DFT results

compound	space group	system	measured	theory	remark	result
monoclinic Sr5Ge2N6	C2/c, #15	-	-	r2SCAN meta-GGA	-	mean atomic volume 17.5 Å^3/atom
tetragonal SrPdAuGe2 (strontium palladium gold germanide)	I-4m2, #119	-	-	r2SCAN meta-GGA	-	absolute value of the nuclear quadrupole coupling constant of palladium 35.1 MHz; highest NQR transition frequency for Pd 10.5 MHz; Vzz at the Ge nucleus 5.44 ×10²¹ V/m²; η of the EFG at Ge 0.51; absolute value of the nuclear quadrupole coupling constant of germanium 25.8 MHz; highest NQR transition frequency for Ge 4.20 MHz
rhombohedral bismuth scandate	R3c, #161	-	-	r2SCAN meta-GGA	-	highest thickness-shear piezoelectric coupling K² 46.7 %; largest thin-film piezoelectric coefficient e31,f 4.83 C m⁻²; maximum piezoelectric energy-harvesting figure of merit (FOM) 38.1 GPa
NaBaGaSe3	Pnma	-	-	r²SCAN+rVV10 shifted to the HSE06 gap	-	na(589 nm) 2.43; refractive index along the b axis at 589 nm 2.35; refractive index along the c axis at 589 nm 2.45
monoclinic Tl2ThI4Br2	C2/m, #12	-	-	r²SCAN+rVV10 shifted to the HSE06 gap	-	RI at 589 nm (vibration direction 22° from a) 2.21; refractive index along the b axis at 589 nm 2.26; refractive index n for 589 nm light polarised at 14° to the c axis 2.29
Ca2Cu3ZnGa4	P-4m2	-	-	r2SCAN meta-GGA	-	number of 4p electrons per gallium atom in filled states 2.8; mean energy of the filled gallium 4p states measured from the Fermi level -2.60 eV
Ba2Sc2(B2O5)(BO3)2	C2/c	holes	-	HSE06 + SOC	-	Seebeck coefficient at 900 K and a carrier concentration of 1e+18 cm⁻³ 762 μV K⁻¹; Seebeck coefficient at 900 K and a carrier concentration of 1e+19 cm⁻³ 564 μV K⁻¹; Seebeck coefficient at 900 K and a carrier concentration of 1e+20 cm⁻³ 365 μV K⁻¹; Seebeck coefficient at 900 K and a carrier concentration of 1e+21 cm⁻³ 165 μV K⁻¹
monoclinic Gd4TiO4Te4	C2/m, #12	-	-	HSE06 hybrid DFT	-	calculated minimum direct band gap 0.22 eV
tetragonal Sc-Pd-In compound ScPd5In4	P4/mmm, #123	-	-	r2SCAN meta-GGA	-	colour parameter L* 77; color coordinate a* -1; CIELAB b* 13; chroma (C*ab) 13
orthorhombic Sr-Au-In compound Sr2AuIn5	Cmcm, #63	-	-	r2SCAN meta-GGA	-	mean Bader charge on strontium atoms 1.39 e; mean Bader charge on gold atoms -1.27 e; mean Bader charge on indium atoms -0.30 e
LiN3	C2/m	-	bulk modulus = 19.1 GPa (equation of state)	revPBE+D3	-	compression modulus 41 GPa
rock-salt NaCl	Fm-3m	(001) surface, 5.6 Å film	bulk NaCl (NaCl structure, Fm-3m): band gap = 8.6 eV	PBEsol+D3(BJ)	-	calculated band gap 5.20 eV
ScPtZn	Cmcm	-	-	r2SCAN meta-GGA	-	ω_max 254 cm-1; mean vibrational frequency 149 cm-1; Debye temperature from the mean phonon frequency 287 K; width of the widest forbidden frequency range between phonon bands 16 cm-1; phonon zero-point energy EZP 27.8 meV/atom; gravimetric heat capacity at constant volume (298 K) 0.233 J/(g K)
orthorhombic BaSrBiInS5	Cmc2_1, #36	-	-	r2SCAN meta-GGA	-	average bond length from Sr to its 8 closest atoms 3.211 Å
a-Ga2Sn2O7/4H-SiC	-	-	-	r2SCAN meta-GGA	a learned potential made the glass	ρ (insulator) 5.742 g cm⁻³; optical permittivity of the dielectric 3.838
tetragonal HgZnBe2Te4 (mercury zinc beryllium telluride)	I-4, #82	-	-	r²SCAN+rVV10	-	density ρ 6.23 g cm⁻³; energy relative to competing phases 15 meV/atom; cohesion energy 2.90 eV per atom
monoclinic Na2Lu3(TeO3)4I3	P2/c, #13	-	-	HSE06 hybrid DFT	-	calculated minimum direct band gap 3.24 eV; calculated band gap with SOC 2.93 eV; calculated minimum direct band gap with spin-orbit coupling 3.10 eV
orthorhombic Ta2Ge (tantalum germanide)	Pnma, #62	(210) slab, terminated by Ge over Ta	-	r2SCAN meta-GGA	-	mean of the two principal surface stresses (tension positive) 3.1 N/m
Na2LiNpCl8	P2/m	-	-	r²SCAN+U	-	magnetic moment at the Np site 2.25 μ_B
CdZnGe2As4	I-4	-	-	HSE06 with spin-orbit coupling	-	calculated band gap 0.62 eV
CaAgAlF6	P-31c	-	-	r2SCAN meta-GGA	-	calculated minimum direct band gap 3.63 eV
rhombohedral La-Zn-Al compound La2Zn12Al5	R-3m, #166	-	-	r2SCAN meta-GGA	-	worst-axis ρ0λ 18.2 ×10⁻¹⁶ Ω m²
monoclinic Ba(C2H2O4)(C2O4)·2H2O	C2/c, #15	-	-	HSE06 hybrid DFT	-	clamped-ion dielectric permittivity ε(∞) 2.49; refr. index 1.58; birefringence magnitude 0.078; electronic zero-frequency reflectivity R(0) 0.050; electronic polarizability αe 16.6 Å³ per formula unit
hexagonal Zr-Ir-Pd-Al compound Zr3Ir2PdAl3(10-10) slab	P-62m, #189	12.3 Å thick	-	r²SCAN+SOC	-	workfunction 3.97 eV